Calculated properties

compound  space group  case  theory  remark  result  observed
Si10TiW4  I4/mmm  -  rev-vdW-DF2  -  mean density of states in a window of roughly ±0.4 eV centred on EF 0.212 states/eV per atom  -
CoNSiY  P4/nmm  -  r2SCAN  -  formation energy per atom -1.2 eV per atom  -
MgMnP  Pnma  -  r2SCAN  -  occupation n_3d per Mn atom 5.8; occupied Mn 3d band centre relative to EF -2.87 eV; occupation n_3p per P atom 4.6; occupied P 3p band centre relative to EF -4.52 eV  -
Zr2C (dizirconium carbide)  P-3m1  -  HSEsol  -  V/N 17 Å3/atom  -
Zr3CuAu5  I4mm  -  r2SCAN  -  density 13.36 g/cm3; energy above the lowest-energy combination of other phases 36 meV atom⁻¹; cohesive energy 4.78 eV per atom; total DOS at the Fermi energy 0.33 per eV per atom  -
monoclinic Cr3Te4  -  -  r2SCAN+rVV10  -  wavenumber shift per unit pressure of the highest-lying mode 5.0 cm-1/GPa; mode Grüneisen parameter γ(ω_max) 1.21; minimum Grüneisen coefficient of vibrational modes with wavenumbers of at least 50 cm-1 0.1; K 56 GPa  bulk modulus 43 GPa (powder, synchrotron XRD in diamond anvil cell to 30 GPa)
Ba2O16Zr7  R-3  Cl_O center, 18f lattice site located at 0.01, 0.27, 0.96  r2SCAN with HSE06 band edges  further charges may be stable  unpaired electron number in the q = +1 state 0.00; unpaired electron number in the q = 0 state 1  -
Hf2MoO4(PO4)2  Pbcn  -  r2SCAN  -  electron effective mass for density of states calculations 7.9 m_0; CB effective density of states at room temperature 5.6e+20 cm^-3; spacing of the two lowest CBs 0.00 eV; valence-band hole effective mass 13 m_0; valence-band density-of-states effective mass 9.5 m_0; effective density of states in the valence band at room temperature 7.4e+20 cm^-3  -